Computed values

* CdSi₀.₇₅Ge₀.₂₅P₂ (I4̄2d), random solid solution: DFT-r2SCAN volume 21.5 Å³ per atom
* ordered Hf₀.₅Zr₀.₅VGe (I4mm): HISS volume 16.4 Å³ per atom
* Fe₆Ni₅Pt (Cmmm): DFT-r2SCAN volume 11.6 Å³ per atom
* AlB₄N₅ (I4̄m2), -1% biaxial strain in the (100) plane: LAK volume 6.7 Å³ per atom
* BeHg₄Te₅ (I4̄), +0.8% biaxial strain in the (001) plane: PET-OMat-S (machine-learned potential) volume 33.6 Å³ per atom
* TiZr₂MoN₄ (P3m1): HSEsol (remark: doubtful) volume 10.8 Å³ per atom
* Ta₃MoZn₈ (P3m1): DFT-r2SCAN volume 14.3 Å³ per atom
* Heusler LiAg₂In (Fm3̄m): AM05 volume 17.4 Å³ per atom [experiment: volume 17.72 Å³/atom (diffraction)]
* Cs2PbZnF6 (Fm-3m): DFT (LDA) volume 17.0 Å³ per atom
* Ba₅InIr₄O₁₈ (P1): DFT-r2SCAN volume 15.3 Å³ per atom
* Rb2C6O4Br2·2H2O (P21/c): r2SCAN+rVV10 volume 13.7 Å³ per atom [experiment: volume 14.44 Å³/atom (293 K, diffraction)]
* CaMgS₂ (R3̄m): DFT-r2SCAN volume 20.2 Å³ per atom
* PSCl (P3m1): rev-vdW-DF2 volume 20.3 Å³ per atom
* AlB₂P₃ (P3m1), at 8 GPa: DFT-r2SCAN volume 13.6 Å³ per atom
* Hf₂Mn₃Ga (R3̄m), -0.5% biaxial strain in the (0001) plane: DFT-r2SCAN volume 14.2 Å³ per atom
* Sr₂NiF₆ (P4₂/mnm): r2SCAN+U volume 16.2 Å³ per atom